r2SCAN+U run on monoclinic CoMn2O4Si (space group #8) finished: splitting between the top valence band and the next same-spin band = 0.34 eV
r2SCAN meta-GGA run on LiBr (space group F-43m), neutral Li vacancy, 54-atom cell finished: mean outward NN displacement Δr around the defect = 0.063 Å, largest host-atom relaxation distance = 0.063 Å
r2SCAN meta-GGA run on trigonal N8O6P6Pb3 (space group #147) finished: energy separation between the two highest valence bands = 0.51 eV
r2SCAN meta-GGA run on tetragonal BaGaGeZn2 (space group #107) finished: shear modulus = 38.8 GPa, Young's modulus = 94.9 GPa, Poisson ratio (ν) = 0.22, calculated density = 6.29 g/cm3, K = 56.9 GPa, universal anisotropic index = 0.41
DFT-LDA run on trigonal CGaTaTi (space group #164) finished: density of states N(E) averaged over approximately EF ± 0.2 eV = 0.300 states/eV per atom
r2SCAN+rVV10 run on orthorhombic Fe4O5 (space group #63) finished: modulus of elasticity in shear (isotropic) = 79.3 GPa, isotropic Young's modulus = 212 GPa, ν_iso = 0.334, elastic stiffness c11 = 345 GPa, elastic stiffness c12 = 156 GPa, elastic stiffness c13 = 138 GPa
HSE06 hybrid DFT run on wurtzite InP, Zr(In) center (remark: further charges may be stable) finished: E(+1/0) - E_VBM = 1.38 eV, donor ionization energy (+1/0) = 0.10 eV
r2SCAN meta-GGA run on orthorhombic KNiNp2S4 (space group #63) finished: spontaneous magnetization = 0.44 T, spin polarization ratio at the Fermi level = 100 %
r2SCAN+rVV10 run on monoclinic C4H7O2N (space group #4) finished: shear modulus = 5.0 GPa, Young's modulus = 13.4 GPa, Poisson ratio (ν) = 0.35, calculated density = 1.47 g/cm3, K = 9.9 GPa, universal anisotropic index = 8.0
r2SCAN meta-GGA run on SrCaCuSi3 (space group Fmmm), (001) surface, ending in CuSi over 2 Si finished: vacuum work function = 5.13 eV
HSE06 hybrid DFT run on tetragonal AgInTe2 (space group #122), under 3 GPa pressure finished: mean atomic volume = 32.1 Å³ per atom [expt.: AgInTe2 (I-42d) at ambient pressure: volume 33.02 Å³/atom (diffraction)]
r2SCAN+rVV10 run on monoclinic C12H9MnO3S (space group #11) finished: n-type DOS effective mass = 2.7 m₀, Nc at 300 K = 1.1e+20 cm^-3, E_CB2 − E_CB1 = 0.24 eV, hole mass = 3.6 m₀, hole DOS mass mdh = 3.6 m₀, NV (300 K) = 1.7e+20 cm^-3
r2SCAN meta-GGA run on tetragonal Ge3PdPt4Sr2 (space group #115) finished: plasma frequency ωp = 4.20 eV, square root of the mean-square Fermi velocity = 5.15 ×10⁵ m/s, electrical resistivity times electron MFP = 14.8 ×10⁻¹⁶ Ω m², ωp,min = 3.01 eV, max. plasma freq. = 4.68 eV, electrical resistivity times electron mean free path (ρ·λ) for transport along the best axis = 12.1 ×10⁻¹⁶ Ω m²
r2SCAN+rVV10 run on amorphous Hf94Nb6 oxide (remark: a learned potential made the glass) finished: ⟨Z*⟩ of Hf = 5.08 e, ⟨Z*⟩ of Nb = 5.62 e, ⟨Z*⟩ of O = -2.52 e
r2SCAN meta-GGA run on monoclinic CdMg2Se3 (space group #9) finished: mean atomic volume = 27.1 Å³ per atom
HSE06 hybrid DFT run on monoclinic CdGa4Se7 (space group #15) finished: calculated minimum vertical band gap = 1.006 eV